HSE06 hybrid DFT run on L12 CrPt3 (space group #221) finished: lattice constant a = 3.907 angstrom [experiment: a = 3.873 Å (diffraction)]
r2SCAN meta-GGA run on Ge5Si7 (space group #115) finished: lattice constant a = 3.912 angstrom, length of lattice vector c = 16.55 angstrom
r2SCAN meta-GGA run on HfTi7C2N2 (space group #25) finished: lattice constant a = 3.109 angstrom, unit-cell parameter b = 7.032 angstrom, length of lattice vector c = 7.182 angstrom
r2SCAN meta-GGA run on Sc5Bi3S (space group #193), W_Bi center, doped with 16.7% tungsten finished: lattice constant a = 8.557 angstrom, length of lattice vector c = 6.293 angstrom, mean dopant-site bond length (CN = 13) = 3.194 angstrom, ΔV_atom/V_atom = -0.970 %